r2SCAN gives CuSbF$_{6}$ (copper(I) hexafluoroantimonate) in P$\bar{3}$1c an interband ε2 (0.5 eV) of 4.5, an interband ε2 (0.75 eV) of 4.1, an interband ε2 (1 eV) of 4.7, an interband ε2 (1.25 eV) of 8.9, an interband ε2 (1.5 eV) of 5.5 and an interband ε2 (2 eV) of 1.4.
r²SCAN+rVV10 gives the 121Sb nuclear gamma resonance (NGR) spectrum of Ba$_{2}$Au$_{3}$GaSb$_{4}$ in P$\bar{4}$m2 a mean isomer shift against InSb of -0.62 mm/s.
r2SCAN predicts that Mg$_{4}$Co$_{7}$As$_{6}$ in Im$\bar{3}$m has a mean Bader basin volume (Mg) of 5.3 Å³, a mean Bader basin volume (Co) of 13.3 Å³ and a mean Bader basin volume (As) of 19.4 Å³.
r²SCAN+rVV10 predicts that NiMnS$_{2}$ in P$\bar{1}$ has a density of 4.05 g/cm³, an energy above competing phases of 192 meV/atom and a cohesive energy of 4.24 eV/atom.
r²SCAN+U predicts that NiMo2O4 in Cc has a net magnetic moment of 0.00 μB per atom.
r2SCAN gives an Ir$_{2}$Ni$_{5}$Ga(1 1 0) slab in Fmmm (t$_{film}$ = 4.2 Å) a net magnetic moment of 0.72 μB per atom.
LDA gives a (11$\bar{2}$0)-oriented surface of PbS (lead sulphide) in P6$_{3}$/mmc (t$_{film}$ = 4.1 Å) a surface ionization energy of 4.91 eV. In experiments on PbS (Fm-3m), the surface ionisation energy is 5 eV (photoemission threshold).
r²SCAN+U gives MnVF$_{5}$ in C2/c a density of 3.65 g/cm³.
r2SCAN gives KAu4In6 in P-6m2 an electrons per atom (filled shells, In 5p) of 2.0 and a band centre from the Fermi level (filled shells, In 5p) of -3.61 eV.
HSE06 predicts that B on Ta's site in amorphous Ta2O5 (remark: this method failed its lab check; a learned potential made the glass; the carrier often lies away from the defect) has a standard deviation over sites of the transition level above valence band (-1/-2) of 0.26 eV.
r²SCAN+rVV10 predicts that CuPdCl4 in P-1 has a distance to the next valence band of its spin of 0.00 eV.
r2SCAN predicts that ErCuW$_{2}$O$_{8}$ in P2/c has a field gradient Vzz (Cu) of 2.21 ×10²¹ V/m², a field gradient's asymmetry (Cu) of 0.74, a quadrupole coupling size (Cu) of 11.8 MHz, a highest NQR line (Cu) of 6.40 MHz, a field gradient Vzz (W) of 21.5 ×10²¹ V/m² and a field gradient's asymmetry (W) of 0.89.
PBE predicts that AgPd(IO$_{3}$)$_{3}$ in P$\bar{1}$ (remark: it relaxed far from the starting structure) has a volume of 17.6 Å³ per atom. In experiments on AgPd(IO3)3 (P-1), the volume is 15.61 Å³/atom (173 K, diffraction).
r²SCAN+rVV10 gives Tl2Te in P63/mmc a net magnetic moment of 0.00 μB per atom.
r²SCAN+rVV10 predicts that Cs$_{6}$OS$_{2}$ in P2$_{1}$/c has a quadrupole coupling size (S) of 2.09 MHz and a highest NQR line (S) of 1.11 MHz.
r2SCAN gives La$_{2}$TiAu$_{3}$Ge$_{4}$ in P$\bar{4}$m2 an electrons per atom (filled shells, Au 5d) of 9.5, a band centre from the Fermi level (filled shells, Au 5d) of -5.58 eV, an electrons per atom (filled shells, Ge 4s) of 1.5, a band centre from the Fermi level (filled shells, Ge 4s) of -8.81 eV, an electrons per atom (filled shells, Ge 4p) of 3.0 and a band centre from the Fermi level (filled shells, Ge 4p) of -3.37 eV.
r2SCAN predicts that Ba2Pd6InAs in R-3m has a formation energy of -0.67 eV per atom.
r2SCAN predicts that Ta$_{2}$RhPd$_{6}$ in C2/m has a mean interband ε2 from 800 to 2500 nm of 43.
r2SCAN gives the (001) surface of CuZn2AlS4 in I-42m (ending in half a plane of Zn over 2 S) an outer atoms move out from slab middle (Zn) of -1.14 Å.
PBEsol+SOC gives MnFe2Al3 in P4/mmm (at 12 GPa) a density of states within about 0.2 eV of the Fermi level of 0.935 states/eV per atom, a largest spin moment on one atom of 1.993 μB and a largest orbital moment on one atom, in size of 0.042 μB.
r2SCAN predicts that Ta$_{3}$C$_{2}$ in R$\bar{3}$m has a superconducting gap of 0.043 meV, a London penetration depth of 44 nm, a coherence length of 2600 nm, a Sommerfeld coefficient with phonon enhancement of 4.0 mJ/(K² mol of formula units), a states of both spins at Fermi level of 0.25 per eV per atom and a plasma energy of 5.3 eV.
r²SCAN+rVV10 with HSE06 band edges predicts that a Sb antisite on the Ga site (SbGa) in InGa$_{2}$Sb$_{3}$ in Cc (site at 0.0 0.42 -0.0, multiplicity 4, Wyckoff letter a) has a zero phonon line (hole capture at charge +1) of 0.35 eV, a relaxation energy (hole capture at charge +1) of 0.10 eV, a mean phonon energy (hole capture at charge +1) of 16 meV, a lower bound on the Huang Rhys factor (hole capture at charge +1) of 6.1, a classical barrier to nonradiative capture (hole capture at charge +1) of 0.16 eV and an emission peak if radiative (hole capture at charge +1) of 0.25 eV.
r2SCAN predicts that Rb$_{2}$AgZrOF$_{5}$ in I4mm (at the lattice parameters of Rb$_{2}$NaZrOF$_{5}$) (remark: without LO-TO splitting) has a highest zone-center phonon frequency of 793 cm⁻¹.
r²SCAN+rVV10 predicts that ordered Ba$_{0.8}$Sr$_{0.2}$Te in R$\bar{3}$m has a vibrational free energy (50 K) of 14 meV/atom, a vibrational free energy (100 K) of 5 meV/atom, a vibrational free energy (200 K) of -27 meV/atom, a vibrational free energy (298 K) of -72 meV/atom, a vibrational free energy (600 K) of -255 meV/atom and a vibrational free energy (1000 K) of -557 meV/atom.
derived from displacements and Berry phases for the dielectric response (r²SCAN+U) predicts that Li$_{2}$FeInO$_{4}$ in I$\bar{4}$m2 has a lowest polar vibration of 126 cm⁻¹.
r2SCAN predicts that Li$_{2}$Cu$_{3}$SbO$_{8}$ in R$\bar{3}$ has a mean electron effective mass of 2.80 electron masses.
r²SCAN+U predicts that K3Mn2Br2F5 in I4/mmm has an electron density of states mass of 0.47 m_e, an effective density of conduction states at 300 K of 8.1e+18 per cm³, a distance to the next conduction band of its spin of 0.83 eV, a hole mass of 8.1 m_e, a hole density of states mass of 9.5 m_e and an effective density of valence states at 300 K of 7.3e+20 per cm³.
r²SCAN+U shifted to the HSE06 gap gives Li$_{7}$Co$_{5}$O$_{12}$ in P$\bar{1}$ a refractive index at long wavelengths of 2.36, an electronic permittivity of 5.56, a refractive index at 589 nm of 2.53, a birefringence at long wavelengths of 0.253, a birefringence at 589 nm of 0.305 and an onset of direct absorption at 1 per μm of 2.53 eV.
r²SCAN+rVV10 predicts that AgTaNbS$_{4}$ in P3m1 has an absorption of a small sphere in water (400 to 700 nm) of 6.5 μm²/μm³ and an absorption of a small sphere in water (700 to 1350 nm) of 2.7 μm²/μm³.
r2SCAN gives Pb$_{2}$SnMgSe$_{4}$ in Pm a formation energy of -0.69 eV per atom.
r2SCAN gives Ta$_{4}$Nb$_{3}$Zn in P4/mmm a reflectance (450 nm) of 48 %, a reflectance (550 nm) of 56 %, a reflectance (633 nm) of 61 % and a reflectance (650 nm) of 62 %.
HSE06+SOC predicts that n-type conduction in Ca$_{5}$Ga$_{2}$As$_{6}$ in Pbam has a highest power factor over relaxation time (300 K) of 7.7 ×10¹⁰ W/(m K² s), a highest power factor over relaxation time (600 K) of 17 ×10¹⁰ W/(m K² s) and a highest power factor over relaxation time (900 K) of 25 ×10¹⁰ W/(m K² s).